First-principles data

At the DFT (PBEsol) level, LaRh3B2 (P6/mmm) shows a lattice parameter a of 5.438 Å, a c-axis length of 3.128 Å, a theoretical density of 9.728 g/cm³, a mean nearest-neighbour (NN) spacing of 2.368 Å and a mean La–neighbor distance (20 nearest neighbors) of 3.137 Å. Measurements on it find a = 5.48, c = 3.137 Å (CeCo3B2 type). At the HSE06 hybrid DFT level, ordered Cs₀.₅K₀.₅ZnSb₀.₇₅P₀.₂₅ (Cm, no. 8) (+2.4% [001] uniaxial strain) shows a lattice parameter a of 23.95 Å, a lattice constant b of 4.433 Å, a c-axis length of 7.917 Å, a theoretical density of 4.198 g/cm³, a mean nearest-neighbour (NN) spacing of 2.951 Å and a minimum first-shell distance around Cs of 3.861 Å. At the r2SCAN meta-GGA level, Al substituting for Cu in LaCuO3 (R-3c) (1 in 8) shows a lattice parameter a of 5.475 Å, a c-axis length of 13.19 Å, an average of the 6 shortest interatomic distances from the doping site of 1.907 Å and a ΔV/V (per-atom volumes) of -0.398 %. According to r2SCAN meta-GGA, LaAgMo₂O₈ (I4̄, no. 82) has a lattice parameter a of 5.372 Å, a c-axis length of 11.59 Å, a theoretical density of 5.628 g/cm³, a mean nearest-neighbour (NN) spacing of 1.899 Å, a minimum first-shell distance around O of 1.776 Å and a distance from O to its farthest first-shell neighbor of 1.778 Å. At the r2SCAN meta-GGA level, In substituting for Al in YZn2Al2 (I4/mmm) (25% In) shows a lattice parameter a of 4.122 Å, a c-axis length of 11.10 Å, an average of the 8 shortest interatomic distances from the doping site of 2.790 Å and a ΔV/V (per-atom volumes) of 3.946 %. According to r2SCAN meta-GGA, ordered Cs₀.₇₅Rb₀.₂₅SnBi (Cm, no. 8) has a lattice parameter a of 29.42 Å, a lattice constant b of 4.618 Å, a c-axis length of 7.961 Å, a theoretical density of 5.725 g/cm³, a mean nearest-neighbour (NN) spacing of 3.291 Å and a cell angle beta (conventional cell) of 105.7 deg. According to rVV10, antimony replacing tellurium (site 2 of 4) in Mo₃VTe₈ (Pmm2, no. 25) (1/16 substitution) has a lattice parameter a of 3.621 Å, a lattice constant b of 13.77 Å, a c-axis length of 6.295 Å, an average of the 3 shortest interatomic distances from the doping site of 2.792 Å and a ΔV/V (per-atom volumes) of -1.051 %. According to r2SCAN meta-GGA, ordered AlP₀.₅Sb₀.₅ (Pmc2₁, no. 26) (+1.2% [001] uniaxial strain) has a lattice parameter a of 4.093 Å, a lattice constant b of 7.098 Å, a c-axis length of 6.835 Å, a theoretical density of 3.457 g/cm³, a mean nearest-neighbour (NN) spacing of 2.457 Å and a minimum first-shell distance around P of 2.386 Å. At the r2SCAN meta-GGA level, La₄CoBiSb (Amm2, no. 38) shows a lattice parameter a of 4.837 Å, a lattice constant b of 5.192 Å, a c-axis length of 16.94 Å, a theoretical density of 7.381 g/cm³, a mean nearest-neighbour (NN) spacing of 2.906 Å and a minimum first-shell distance around La of 2.419 Å. According to r2SCAN meta-GGA, Ca2PtAu (Amm2) (+2.4% uniaxial strain along [100]) has a lattice parameter a of 4.584 Å, a lattice constant b of 3.917 Å, a c-axis length of 10.69 Å, a theoretical density of 8.166 g/cm³, a mean nearest-neighbour (NN) spacing of 2.926 Å and a minimum first-shell distance around Ca of 3.012 Å. At the rVV10 level, USi₃ (Pm3̄m, no. 221) shows a lattice parameter a of 4.059 Å. Experimentally, it has a = 4.035 Å (Cu3Au type). At the r2SCAN meta-GGA level, In4SnO8 (C2/m) (-0.8% uniaxial strain along [001]) (remark: doubtful: two programs disagree under PBEsol) shows a lattice parameter a of 13.30 Å and a mean strain normal to the load axis of 0.539 %. According to r2SCAN meta-GGA, manganese replacing cobalt in TiTaRuCo (Pmmm, no. 47) (1/8 substitution) has a lattice parameter a of 3.071 Å, a lattice constant b of 4.343 Å, a c-axis length of 4.380 Å, an average of the 8 shortest interatomic distances from the doping site of 2.650 Å and a ΔV/V (per-atom volumes) of -0.178 %. According to r2SCAN meta-GGA, Sc4SnSe3 (Cmmm) (-1.5% biaxial strain in the (010) plane) has a lattice parameter a of 7.805 Å, a lattice constant b of 11.22 Å, a c-axis length of 3.864 Å, a theoretical density of 5.254 g/cm³, a mean nearest-neighbour (NN) spacing of 2.734 Å and a minimum first-shell distance around Sc of 2.699 Å. According to r2SCAN+D4, CuP₂ (P2₁/c, no. 14) has a lattice parameter a of 5.747 Å, a lattice constant b of 4.769 Å, a c-axis length of 7.470 Å and a lattice angle β of 112.64 deg. Measurements on CuP2 (P21/c) find a = 5.8, b = 4.806, c = 7.526 Å (X-ray diffraction, on the paper's own axes). At the HSE06+D3 level, GeBr₄ (C2/c, no. 15) (under an applied pressure of 8 GPa) shows a lattice parameter a of 11.20 Å, a lattice constant b of 4.970 Å, a c-axis length of 9.910 Å, a theoretical density of 5.279 g/cm³ and a mean nearest-neighbour (NN) spacing of 2.249 Å.